At the PET-OMAD-S (machine-learned potential) level, Mo2RhNi (P4/mmm) shows a lowest q = 0 optical phonon frequency ν_opt (minus sign if imaginary) of 143.9 cm⁻¹, a directionally averaged linear coefficient of thermal expansion (CTE) at 300 K of 9.043 ppm/°C, a Gruneisen gamma at 300 K of 2.335, a C_p at 300 K of 95.64 J/(mol K) and a S(298.15 K) of 122.96 J/(mol K).
At the DFT (PBEsol) level, wurtzite ZnSe (external pressure of 2 GPa) shows a lowest q = 0 optical phonon frequency ν_opt (minus sign if imaginary) of 45.78 cm⁻¹, a directionally averaged linear coefficient of thermal expansion (CTE) at 300 K of 5.393 ppm/°C, a basal-plane linear expansion coefficient α_⊥ at 300 K of 5.531 ppm/°C, an α_c at 300 K of 5.117 ppm/°C, a Gruneisen gamma at 300 K of 0.664 and a C_p at 300 K of 47.24 J/(mol K). As measured, ZnSe (F-43m) at ambient pressure has a linear thermal expansion coefficient of 7.8 10⁻⁶/K (300 K, handbook value), a Grüneisen parameter of 0.75 (high-temperature value, thermal expansion) and a heat capacity of 49 J/(mol K) (polycrystal, CVD). As measured, ZnSe (sphalerite, F-43m) at ambient pressure has a linear thermal expansion coefficient of 7.2 10⁻⁶/K. As measured, ZnSe (zinc blende, F-43m) at ambient pressure has a linear thermal expansion coefficient of 7.4 10⁻⁶/K.
At the r2SCAN meta-GGA level, A15 V3Pd shows a lowest q = 0 optical phonon frequency ν_opt (minus sign if imaginary) of 91.62 cm⁻¹, a directionally averaged linear coefficient of thermal expansion (CTE) at 300 K of 7.261 ppm/°C, a Gruneisen gamma at 300 K of 1.596, a C_p at 300 K of 96.92 J/(mol K) and a S(298.15 K) of 117.28 J/(mol K).
At the DFT (PBEsol) level, Y2ZrAs3 (I4/mmm) shows a lowest q = 0 optical phonon frequency ν_opt (minus sign if imaginary) of 81.24 cm⁻¹, a directionally averaged linear coefficient of thermal expansion (CTE) at 300 K of 9.719 ppm/°C, a Gruneisen gamma at 300 K of 1.579, a C_p at 300 K of 145.14 J/(mol K) and a S(298.15 K) of 206.16 J/(mol K).
According to PET-OMAD-S (machine-learned potential), InAsS (P21/m) has a lowest q = 0 optical phonon frequency ν_opt (minus sign if imaginary) of 32.25 cm⁻¹, a directionally averaged linear coefficient of thermal expansion (CTE) at 300 K of 22.18 ppm/°C, a Gruneisen gamma at 300 K of 2.084, a C_p at 300 K of 74.01 J/(mol K) and a S(298.15 K) of 110.40 J/(mol K).
At the r2SCAN meta-GGA level, Ru2CuAl (P4/mmm) shows a lowest q = 0 optical phonon frequency ν_opt (minus sign if imaginary) of 52.98 cm⁻¹, a directionally averaged linear coefficient of thermal expansion (CTE) at 300 K of 8.626 ppm/°C, a Gruneisen gamma at 300 K of 2.011, a C_p at 300 K of 94.00 J/(mol K) and a S(298.15 K) of 112.32 J/(mol K).
At the DFT (PBEsol) level, zircon-type ScVO4 shows a lowest q = 0 optical phonon frequency ν_opt (minus sign if imaginary) of 97.50 cm⁻¹, a directionally averaged linear coefficient of thermal expansion (CTE) at 300 K of 5.458 ppm/°C, a Gruneisen gamma at 300 K of 1.000, a C_p at 300 K of 111.06 J/(mol K) and a S(298.15 K) of 110.82 J/(mol K). In the lab, it shows a linear thermal expansion coefficient of 4.05 10⁻⁶/K (zircon, along a, 293 to 1473 K, high-temperature XRD).
According to DFT (PBEsol), Ba2OTe (P4/nmm) has a lowest q = 0 optical phonon frequency ν_opt (minus sign if imaginary) of 33.55 cm⁻¹, a directionally averaged linear coefficient of thermal expansion (CTE) at 300 K of 15.02 ppm/°C, a basal-plane linear expansion coefficient α_⊥ at 300 K of 16.71 ppm/°C, an α_c at 300 K of 11.64 ppm/°C, a Gruneisen gamma at 300 K of 1.375 and a C_p at 300 K of 96.84 J/(mol K).
At the DFT (PBEsol) level, ScCo3C (Pm-3m) shows a lowest q = 0 optical phonon frequency ν_opt (minus sign if imaginary) of 153.9 cm⁻¹, a directionally averaged linear coefficient of thermal expansion (CTE) at 300 K of 7.447 ppm/°C, a Gruneisen gamma at 300 K of 1.611, a C_p at 300 K of 105.65 J/(mol K) and a S(298.15 K) of 115.50 J/(mol K).
At the DFT (PBEsol) level, Ca2MgNBi (P4/mmm) shows a lowest q = 0 optical phonon frequency ν_opt (minus sign if imaginary) of 86.75 cm⁻¹, a directionally averaged linear coefficient of thermal expansion (CTE) at 300 K of 13.73 ppm/°C, a basal-plane linear expansion coefficient α_⊥ at 300 K of 14.11 ppm/°C, an α_c at 300 K of 12.97 ppm/°C, a Gruneisen gamma at 300 K of 1.460 and a C_p at 300 K of 114.80 J/(mol K).
According to PET-OMAD-S (machine-learned potential), stannite-type Cu2ZnSnS4 has a lowest q = 0 optical phonon frequency ν_opt (minus sign if imaginary) of 72.77 cm⁻¹, a directionally averaged linear coefficient of thermal expansion (CTE) at 300 K of 7.426 ppm/°C, a Gruneisen gamma at 300 K of 0.872, a C_p at 300 K of 183.36 J/(mol K) and a S(298.15 K) of 257.04 J/(mol K). As measured, Cu2ZnSnS4 (I-4) has a heat capacity of 190 J/(mol K) (polycrystal, 295 K, relaxation calorimetry).
According to PET-OMAD-S (machine-learned potential), CrB3 (R-3m) has a lowest q = 0 optical phonon frequency ν_opt (minus sign if imaginary) of 261.8 cm⁻¹, a directionally averaged linear coefficient of thermal expansion (CTE) at 300 K of 2.451 ppm/°C, a Gruneisen gamma at 300 K of 0.570, a C_p at 300 K of 58.96 J/(mol K) and a S(298.15 K) of 40.76 J/(mol K).